Calculated properties

When RhCe2Si3 (P6/mmm) is calculated with r²SCAN, the volume magnetization μ0M is 0.16 T.

We ran r²SCAN on InNi2Ca6 (Immm) and found that its volume magnetization μ0M is 0.048 T and its spin polarization at EF is -32 %.

When UNaRb2Cl8 (P2/m) is calculated with r2SCAN+U, the volume magnetization μ0M is 0.026 T.

When Rh3GdB2 (P6/mmm) is measured, the saturation moment per atom is 1.283 μB. When Rh3GdB2 (P6/mmm) is calculated with r²SCAN, the volume magnetization μ0M is 1.08 T and the spin polarization at EF is -8 %.

We ran r2SCAN+U+rVV10 on NiLiCs2Br6 (P-3m1) and found that its volume magnetization μ0M is 0.039 T and its spin polarization at EF is 93 %.